At the HSE06 level, Pb2InNpO8 (Cmmm) shows a computed energy gap of 0.6 eV. According to r2SCAN+rVV10 shifted to the HSE06 gap, Na2CaPbCl6 (R3) has a static refractive index n(0) of 1.76, an electronic dielectric constant of 3.11, a 589 nm refractive index of 1.80, a static electronic birefringence of 0.016, a 589 nm birefringence of 0.017 and a constringence of 29. At the r2SCAN level, Nb2Mg2O7 (C2/m, #12) shows a theoretical density of 3.88 g/cc, a formation energy with respect to competing phases of 65 meV atom⁻¹ and an atomization energy per atom of 6.22 eV atom⁻¹. At the r2SCAN+rVV10 level, orthorhombic V2B3 (010) on a cubic Ba3SnO (110) substrate shows a work of separation of 1.42 J/m², a shortest nearest-neighbor distance across the interface of 2.56 Å and a contact potential difference V_CPD of 2.29 eV. According to HSE06, In2Sr2Ba3Se6 (R-3m, #166) has a computed lowest direct bandgap of 1.89 eV. At the r2SCAN level, the (01-12) surface of Sr3MgPtO6 (R-3c) (ending in half a plane of SrMg over O) shows a Δz of surface Sr (positive away from the slab center) of -0.15 Å and a Δz of surface Mg (positive away from the slab center) of -0.18 Å. According to r2SCAN, NbS (P-6m2) has a critical temperature Tc (Coulomb pseudopotential μ* = 0.10) of 5.9 K and a critical temperature Tc (Coulomb pseudopotential μ* = 0.16) of 2.5 K. At the r2SCAN+rVV10 level, ZrCr2O8 (P-3m1, #164) shows an electron DOS mass mde of 2.8 m_e, an effective density of states at the conduction band edge at 300 K of 1.2e+20 cm^-3, an energy offset of the second conduction band from the first of 0.00 eV, a mh* of 3.6 m_e, a hole DOS mass mdh of 12 m_e and a VB effective density of states at 300 K of 9.8e+20 cm^-3. At the r2SCAN level, a (100)-oriented VNb9O25 surface (I-4, #82) (terminated by half a layer of O, with NbO2 beneath, from the bulk band edges) shows an E_vac − E_CBM of 5.0 eV. According to r2SCAN+rVV10, Ag3Cr(NH3)6(CN)6·2H2O (P-1, #2) has a C11 of 25.6 GPa, a C12 of 18.7 GPa, a C13 of 16.7 GPa, a C22 of 32.4 GPa, a C23 of 17.4 GPa and a C33 of 31.6 GPa. At the r2SCAN level, RhRuSrP2 (I-4m2, #119) shows a B0 of 100 GPa. According to r2SCAN, MnZr3Sc3Sb2 (P-62m, #189) has a computed band gap including spin-orbit coupling of 0.00 eV. At the a learned potential level, melt-quenched amorphous Se53Ge27Sb11As9 shows a mass per unit volume of 4.632 g/cc, an atomic density (N) of 34.181 atoms/nm³ and a mean number of nearest neighbours per atom of 2.797. At the r2SCAN+rVV10 level, hexagonal Sm (0001) on an orthorhombic LaAsTe (101) substrate shows a shortest nearest-neighbor distance across the interface of 2.84 Å and a dipole potential step across the interface of -0.392 eV. According to r2SCAN+U, TlCa2PuCl8 (P2/m) has a mean Bader atomic volume of thallium of 31.1 Å^3, a mean Bader atomic volume of calcium of 13.9 Å^3, a mean Bader atomic volume of plutonium of 20.8 Å^3 and a mean Bader atomic volume of chlorine of 35.2 Å^3. According to vdW-DF2, gamma-Ag2WO4 (Fd-3m) has an average volume per atom of 16 Å³ per atom. According to r2SCAN, PdRh4La7 (Cm, #8) has a plasma frequency ωp of 2.71 eV, an rms Fermi velocity ⟨v_F²⟩^(1/2) of 3.38 ×10⁵ m/s, a ρ0λ product of 24.5 ×10⁻¹⁶ Ω m², a minimum plasma energy ħω_p of 2.52 eV, a maximum plasma frequency of 2.99 eV and a figure of merit ρλ along the optimal transport axis of 20.1 ×10⁻¹⁶ Ω m². At the r2SCAN+rVV10 with HSE06 band edges level, chromium incorporated on the aluminum sublattice (Cr_Al) in AlCd2AgTe4 (I-42m, #121) (growth conditions giving the lowest defect formation energy) shows a defect formation energy at mid-gap of 1.18 eV. According to HSE06, CsPbAsCl6 (P312) has a computed energy gap of 4.1 eV. According to PBEsol, tetragonal yttrium dicarbide (I4/mmm, #139) (remark: without LO-TO splitting) has a highest phonon wavenumber at q = 0 (without LO–TO splitting) of 1644 cm-1. According to r2SCAN, CoVNb (Amm2, #38) has a Nb 4d electron count per atom (filled states) of 4.3, a centroid of the occupied Nb 4d PDOS (EF = 0) of -2.08 eV, a V 3d electron count per atom (filled states) of 4.0, a centroid of the occupied V 3d PDOS (EF = 0) of -1.80 eV, a Co 3d electron count per atom (filled states) of 7.7 and a centroid of the occupied Co 3d PDOS (EF = 0) of -2.55 eV. At the PET-OMat-S (machine-learned potential) level, CsSbCl6 (R-3) shows a softest optical mode frequency at q = 0 (negative if unstable) of 21.16 cm-1. According to isotropic Eliashberg theory in r2SCAN, Ti5Sc3N8 (R-3m, #166) has a Tc (isotropic Migdal–Eliashberg) of 3.7 K. According to r2SCAN with HSE06 band edges, N on O's site in BaLa2O4 (Pnma) (site 4c at 0.29 0.25 0.82) has a number of singly occupied orbitals in the +3 charge state of 2, a number of singly occupied orbitals in the +2 charge state of 1, a number of singly occupied orbitals in the +1 charge state of 0.00, a number of singly occupied orbitals in the 0 charge state of 1 and a number of singly occupied orbitals in the -1 charge state of 0.00. According to r2SCAN+rVV10, RbKCuAs (P21/m) has a computed lowest direct bandgap of 1.29 eV. At the r2SCAN level, a (001)-oriented thorium oxytelluride surface (P4/nmm, #129) (Te-terminated, with Th beneath, from the bulk band edges) shows an E_vac − E_CBM of 4.7 eV. At the r2SCAN level, Zn5Au12Cu2 (C2/m, #12) shows a DOS(EF) of 0.29 per eV per atom. According to HSE06, chlorine incorporated on the oxygen sublattice (Cl_O) (5-fold site) in MgSr2TeO6 (C2/m, #12) (1 in every 24 substituted) has a cell length a of 9.968 Å, a b of 5.618 Å, a lattice constant c of 5.657 Å, an average distance from the dopant site to its 2 nearest neighbors of 2.423 Å and a per-atom volume change ΔV/V0 of 5.363 %. When Ag2TeS3 (Cc) is measured, the volume is 22.90 Å³/atom (diffraction). According to r2SCAN, Ag2TeS3 (Cc, #9) has an average volume per atom of 24 Å³ per atom. According to M11-L, AgAuZr2 (Pmm2, #25) has a density of states N(E) averaged over approximately EF ± 0.2 eV of 1.099 states/eV per atom and a mean Fermi velocity ⟨vF⟩ of 3.086 10⁵ m/s. According to r2SCAN+U+rVV10, BeCuF4 (P21/c, #14) (remark: the magnetic order is undecided) has a maximum on-site magnetic moment of 0.82 μ_B, a net magnetization of 0.00 T and a magnetic energy difference ΔE = E_other − EFM (lowest-energy other order) of -0.5 meV per magnetic atom. According to r2SCAN, Cr3P (I-4, #82) (remark: metallic, and in good metals electrons carry most of the heat) has a K/μ of 1.17, a longitudinal elastic wave velocity (vl) of 6.23 km/s, a transverse elastic wave velocity vt of 3.93 km/s, an average acoustic velocity of 4.33 km/s, a Debye temperature θD of 549 K and a theoretical minimum κL of 1.4 W/(m K).